First-principles data

When LiNpBi (space group P4/nmm) is calculated with r2SCAN, the largest local moment is 4.23 μB, the magnetization is 0.73 T and the absolute spin polarisation at the Fermi level is 75 %.
We ran r2SCAN+U+rVV10 on titanium vanadium oxide (TiVO3) (space group R3c) and found that its largest local moment is 1.94 μB, its magnetization is 0.00 T and its lowest energy among non-FM spin configurations, referenced to FM is -64 meV per magnetic atom.
When tetragonal spinel CaMn2O4 is calculated with r2SCAN+U, the largest local moment is 3.34 μB and the magnetization is 0.00 T. As measured, CaMn2O4 (orthorhombic, Pbcm) has an ordered moment of 3.6 μB (for Mn, 4.2 K).
We ran r2SCAN on the Pa-Pt compound PaPt3 (space group Pm-3m) and found that its largest local moment is 0.73 μB, its magnetization is 0.16 T, its absolute spin polarisation at the Fermi level is 85 % and its lowest energy among non-FM spin configurations, referenced to FM is 11 meV per magnetic atom.
We ran r2SCAN+rVV10 on Fe(SCN)2 (space group C2/m) and found that its largest local moment is 3.22 μB, its magnetization is 0.00 T and its lowest energy among non-FM spin configurations, referenced to FM is -14 meV per magnetic atom. Measurements on it find an ordered moment of 4.95 μB (for Fe, 10 K, neutron powder diffraction).
When rubidium neptunium fluoride (Rb2NpF6) (space group Cmcm) is calculated with r2SCAN, the largest local moment is 2.58 μB, the magnetization is 0.00 T and the lowest energy among non-FM spin configurations, referenced to FM is -2 meV per magnetic atom.
We ran r2SCAN on NiMn(CN)2 (space group R-3m) and found that its largest local moment is 4.05 μB, its magnetization is 0.00 T, its absolute spin polarisation at the Fermi level is 0.0 % and its lowest energy among non-FM spin configurations, referenced to FM is -7 meV per magnetic atom.
When actinium nickel hafnium oxide (Ac2NiHfO6) (space group P21/c) is calculated with r2SCAN, the largest local moment is 1.66 μB, the magnetization is 0.00 T and the lowest energy among non-FM spin configurations, referenced to FM is -2 meV per magnetic atom.
We ran r2SCAN+U on praseodymium magnesium manganese oxide (Pr2MgMnO6) (space group R-3) (remark: 4f moments left out) and found that its largest local moment is 2.57 μB, its magnetization is 0.00 T and its lowest energy among non-FM spin configurations, referenced to FM is -4 meV per magnetic atom.
When EuCd(CO3)2 (space group R-3) is calculated with r2SCAN (remark: the magnetic order is undecided), the largest local moment is 6.75 μB, the magnetization is 0.64 T, the absolute spin polarisation at the Fermi level is 73 % and the lowest energy among non-FM spin configurations, referenced to FM is -1 meV per magnetic atom.
We ran r2SCAN+rVV10 on barium copper uranium oxide (Ba2CuUO6) (space group I4/m) and found that its largest local moment is 0.65 μB, its magnetization is 0.00 T and its lowest energy among non-FM spin configurations, referenced to FM is -2 meV per magnetic atom.
We ran r2SCAN+U+rVV10 on MnPO4 (space group C2/c) and found that its largest local moment is 3.32 μB, its magnetization is 0.72 T and its lowest energy among non-FM spin configurations, referenced to FM is 5.1 meV per magnetic atom.
We ran r2SCAN+U+rVV10 on thallium vanadium iodide (Tl6VI8) (space group Fm-3m) and found that its largest local moment is 2.73 μB, its magnetization is 0.00 T and its lowest energy among non-FM spin configurations, referenced to FM is -1 meV per magnetic atom.
We ran r2SCAN on Sr2Au2GeSi (space group P-6m2) and found that its largest local moment is 0.09 μB, its magnetization is 0.05 T, its absolute spin polarisation at the Fermi level is 54 % and its lowest energy among non-FM spin configurations, referenced to FM is 9.3 meV per magnetic atom.
We ran r2SCAN+U on strontium iron oxide (Sr2FeO4) (space group C2/m) and found that its largest local moment is 3.66 μB, its magnetization is 0.00 T and its lowest energy among non-FM spin configurations, referenced to FM is -16 meV per magnetic atom. Experiment gives Sr2FeO4 (I4/mmm) an ordered moment of 2.65 μB (for Fe, 1.8 K, neutron powder diffraction).
We ran PBEsol on the U-Ru-Ga compound U2Ru3Ga (space group R-3m) (remark: the magnetic order is undecided) and found that its largest local moment is 0.24 μB, its magnetization is 0.05 T, its absolute spin polarisation at the Fermi level is 25 % and its lowest energy among non-FM spin configurations, referenced to FM is 0.0 meV per magnetic atom.
We ran r2SCAN on SrRh3Tl5 (space group P6/mmm) (remark: the magnetic order is undecided) and found that its largest local moment is 0.24 μB, its magnetization is 0.04 T, its absolute spin polarisation at the Fermi level is 32 % and its lowest energy among non-FM spin configurations, referenced to FM is -0.3 meV per magnetic atom.
When LaVO3 (space group I4/mcm) is calculated with r2SCAN+U, the largest local moment is 1.44 μB, the magnetization is 0.00 T and the lowest energy among non-FM spin configurations, referenced to FM is -16 meV per magnetic atom. In the lab, LaVO3 (phase not stated) shows an ordered moment of 1.31 μB (for V, 4.2 K).
We ran r2SCAN+U on CaCrSi4O10 (space group P4/ncc) (remark: the magnetic order is undecided) and found that its largest local moment is 3.02 μB, its magnetization is 0.00 T and its lowest energy among non-FM spin configurations, referenced to FM is 0.0 meV per magnetic atom.
We ran r2SCAN+U on lanthanum copper cobalt oxide (La2CuCoO6) (space group R-3) and found that its largest local moment is 2.79 μB and its magnetization is 0.20 T.
When the La-Fe-Rh compound LaFe2Rh2 (space group I4/mmm) is calculated with PBE, the largest local moment is 2.87 μB, the magnetization is 0.00 T, the absolute spin polarisation at the Fermi level is 0.0 % and the lowest energy among non-FM spin configurations, referenced to FM is -15 meV per magnetic atom.
We ran PBE on bismuth copper oxide (BiCu2O4) (space group I41/a) and found that its largest local moment is 0.13 μB, its magnetization is 0.07 T, its absolute spin polarisation at the Fermi level is 51 % and its lowest energy among non-FM spin configurations, referenced to FM is 0.0 meV per magnetic atom.
When zirconium rhenium antimonide (Zr6ReSb2) (space group P-62m) is calculated with r2SCAN (remark: the magnetic order is undecided), the largest local moment is 0.10 μB, the magnetization is 0.04 T, the absolute spin polarisation at the Fermi level is 26 % and the lowest energy among non-FM spin configurations, referenced to FM is 2.6 meV per magnetic atom.
We ran HSE06+D3 on Mn3SeS2 (space group Imm2) and found that its largest local moment is 4.25 μB, its magnetization is 0.00 T and its lowest energy among non-FM spin configurations, referenced to FM is -135 meV per magnetic atom.
We ran r2SCAN+U on iron oxide (Fe7O9) (space group C2/m) and found that its largest local moment is 3.89 μB, its magnetization is 0.00 T and its lowest energy among non-FM spin configurations, referenced to FM is -88 meV per magnetic atom.
We ran PBE on sodium iron niobium oxide (Na2FeNbO6) (space group P21/c) and found that its largest local moment is 2.01 μB, its magnetization is 0.00 T, its absolute spin polarisation at the Fermi level is 0.0 % and its lowest energy among non-FM spin configurations, referenced to FM is -56 meV per magnetic atom.
We ran HSE06+D3 on alpha-MnSe (space group Fm-3m) and found that its largest local moment is 4.43 μB, its magnetization is 0.00 T and its lowest energy among non-FM spin configurations, referenced to FM is -76 meV per magnetic atom.
We ran r2SCAN+U on La2NiMnO6 (space group Fm-3m) and found that its largest local moment is 2.72 μB, its magnetization is 0.51 T and its lowest energy among non-FM spin configurations, referenced to FM is 52 meV per magnetic atom. As measured, La2NiMnO6 (double perovskite) has an ordered moment of 3 μB (ceramic, for Mn, neutron diffraction). As measured, La2NiMnO6 (double perovskite, P21/c) has a saturation moment per atom of 0.496 μB (ceramic, low temperature).
We ran r2SCAN on manganese beryllium silicide (Mn9Be5Si13) (space group I4mm) (remark: the magnetic order is undecided) and found that its largest local moment is 0.12 μB.
When NaTcO(PO4) (space group C2/c) is calculated with r2SCAN, the largest local moment is 1.39 μB, the magnetization is 0.00 T and the lowest energy among non-FM spin configurations, referenced to FM is -265 meV per magnetic atom.
When lithium cobalt oxide (LiCo2O4) (space group C2/c) is calculated with r2SCAN+U, the largest local moment is 1.02 μB, the magnetization is 0.00 T and the lowest energy among non-FM spin configurations, referenced to FM is -5 meV per magnetic atom.
When rubidium manganese telluride (Rb2Mn5Te6) (space group F222) is calculated with PBE, the largest local moment is 4.03 μB, the magnetization is 0.13 T and the lowest energy among non-FM spin configurations, referenced to FM is -415 meV per magnetic atom.